First-principles data

| crystal | space group | case | method | remark | result | experiment |
|---|---|---|---|---|---|---|
| CuCdGaS₃ | No. 8 | - | r²SCAN with HSE06 band edges | - | p-type doping limit above the VBM -0.08 eV; depth of the n-type pinning level below EC 0.13 eV | - |
| La₂Ni₃IrSb₄ | No. 115 | - | r2SCAN meta-GGA | - | resistivity × MFP, worst axis 35.1 ×10⁻¹⁶ Ω m² | - |
| anatase TiO₂ | - | Clᵢ migration, q=+1 | HSE06 hybrid DFT | - | migration barrier in the (0 0 1) plane 0.95 eV | - |
| NbRh₃B | No. 221 | - | GGA-PBEsol | - | average DOS within approximately ±0.2 eV of the Fermi level 1.287 states/eV per atom; Hill-averaged shear modulus GH 68.64 GPa; VRH Young's modulus 189.2 GPa; elastic stiffness constant C11 438.6 GPa; elastic stiffness constant C12 168.7 GPa; elastic stiffness constant C44 42.07 GPa | - |
| Pu2Pd2In | P4/mbm | - | r2SCAN meta-GGA | - | elastic constant C11 116 GPa; elastic constant C12 63.3 GPa; elastic constant C13 71.5 GPa; elastic constant C33 112 GPa; elastic constant C44 41.3 GPa; elastic constant C66 35.6 GPa | - |
| InGaAt6 | C2 | - | vdW-DF-cx | doubtful: it includes the strain energy of another functional's geometry | ΔH_mix relative to InAt₃ (C2/m) and GaAt₃ (C2/m) 4.130 meV per atom | - |
| cubic TaN(100) on top of NaHoS₂(101̄1) | - | - | r²SCAN+rVV10 | this method failed a lab check: work of separation | work of separation W_sep 0.922 J m-2 | - |
| FeP2TeO8 | P-1 | - | r²SCAN+U | - | Pugh ratio (K/G) 1.13; speed of longitudinal sound waves 3.35 km/s; shear sound velocity 2.13 km/s; average acoustic velocity 2.34 km/s; Debye temperature 289 K; theoretical minimum κL 0.73 W/(m·K) | - |
| Y₅Pd₂Sn | No. 140 | - | r2SCAN meta-GGA | - | E_f -0.7 eV per atom | - |
| CsKAuP | Ama2 | - | DFT-LDA | - | V/N 29 Å3/atom | - |
| ordered Hf₀.₈Ti₀.₂C | No. 87 | - | r2SCAN meta-GGA | - | V/N 12 Å3/atom | - |
| NaPTeO₅ | No. 2 | - | r2SCAN meta-GGA | - | average electron effective mass 1.50 mₑ | - |
| rutile GeO2 | P42/mnm | -2.25% biaxial strain in the (110) plane, other dimensions held | GGA-PBEsol | - | static k value 13 | unstrained GeO2 (P42/mnm): static permittivity = 14.5 (single crystal, in the basal plane, infrared reflectance) |
| Y₂ZnAl(110) | No. 225 | 12.6 Å film | HISS | - | workfunction 3.8 eV | - |
| RbFeScF₆ | No. 5 | - | r²SCAN+U | - | net spin moment 0.4 Bohr magnetons per atom | - |
| LaScO₃(100)/SrTiO₃(110) | - | - | r²SCAN+rVV10 with HSE06 band edges | - | valence-band edge of LaScO₃ above that of SrTiO₃ -0.270 eV; conduction-band edge of LaScO₃ above that of SrTiO₃ 2.23 eV | - |
| TiGe₂ on SiGe(001) | - | - | r²SCAN with HSE06 band edges | - | n-type barrier height 0.75 eV; p-type barrier height 0.29 eV | - |
| C₀.₉₆₉Si₀.₀₃₁ | No. 227 | chemically disordered alloy | HSE06 hybrid DFT | - | band gap from the valence band maximum to the conduction band edge near k = (0.86, 0, 0) 4.93 eV | - |
| Li₂Cr₃PaN₆ | No. 12 | - | r2SCAN meta-GGA | - | Cr 3d PDOS at EF (states/eV/Cr atom) 0.42; Pa 6d PDOS at EF (states/eV/Pa atom) 0.019; Pa 5f PDOS at EF (states/eV/Pa atom) 0.12; N 2p PDOS at EF (states/eV/N atom) 0.17 | - |
| NaPt₂Se₃ | No. 186 | - | r2SCAN meta-GGA | - | rate of change of the band gap with pressure -22.9 meV/GPa; computed hydrostatic deformation potential of the gap (dE_g/dlnV) 0.71 eV; computed derivative of the smallest direct gap with respect to ln V 0.74 eV; inverse volume compressibility 31.2 GPa | - |
| BaYPdS3 | Cmcm | - | r2SCAN meta-GGA | - | Ba 5d PDOS at EF (states/eV/Ba atom) 0.098; Y 4d PDOS at EF (states/eV/Y atom) 0.16; Pd 4d PDOS at EF (states/eV/Pd atom) 1.51; S 3p PDOS at EF (states/eV/S atom) 0.59 | - |
| Pd5ZnP | P4/mmm | - | r2SCAN meta-GGA | - | interband part of Im ε(ω) at a photon energy of 3 eV 12; interband part of Im ε(ω) at a photon energy of 5 eV 4.2 | - |
| BaSrLaWO₆ | No. 16 | - | r²SCAN+U | - | electric field gradient Vzz at La 4.73 ×10²¹ V/m²; La-site field-gradient asymmetry parameter 0.34; modulus of the lanthanum nuclear quadrupole coupling e²Qq/h 23.5 MHz; highest ν_NQR(La) 4.99 MHz; electric field gradient Vzz at W 14.9 ×10²¹ V/m²; W-site field-gradient asymmetry parameter 0.61 | - |
| LaAuS2 | Pc | - | r²SCAN+rVV10 | - | computed Eg of the non-polar reference phase 1.92 eV | - |
| Ti4In2C | Pnnm | - | r2SCAN meta-GGA | - | crystal density 6.03 g/cc; formation energy with respect to competing phases 121 meV per atom; E_coh 4.88 eV per atom; total density of states (TDOS) at EF 0.48 per eV per atom | - |
| La₆Ge₂PSe₃ | No. 12 | - | r²SCAN+rVV10 | - | La 5d PDOS at EF (states/eV/La atom) 0.31; La 4f PDOS at EF (states/eV/La atom) 0.042; Ge 4s PDOS at EF (states/eV/Ge atom) 0.001; Ge 4p PDOS at EF (states/eV/Ge atom) 0.12; P 3p PDOS at EF (states/eV/P atom) 0.041; Se 4p PDOS at EF (states/eV/Se atom) 0.040 | - |
| NiAsO₃ | No. 1 | - | r²SCAN+U | - | crystal density 5.02 g/cc; formation energy with respect to competing phases 55 meV per atom | - |
| ZnFe2(SO4)4·14H2O | P-1 | - | HSE06 hybrid DFT | - | computed smallest valence-to-conduction band separation at the same k-point 3.76 eV | - |
| ordered Mg₀.₅Zn₀.₅Te | No. 122 | - | r²SCAN+rVV10 | - | net spin moment 0.0 Bohr magnetons per atom | - |
| orthorhombic SrZrO₃ | No. 62 | substitutional chromium impurity at the zirconium site | r²SCAN with HSE06 band edges | - | emission FWHM at 300 K for electron capture in charge state 0 0.67 eV | - |
| FeReAu₂Ga₄ | No. 10 | 2 + 2 superlattice | r2SCAN meta-GGA | - | computed electronic band gap 0.0 eV | - |
| C5H6N2S5 | P-1 | - | r²SCAN+D3(BJ)-ATM | - | V/N 14 Å3/atom | - |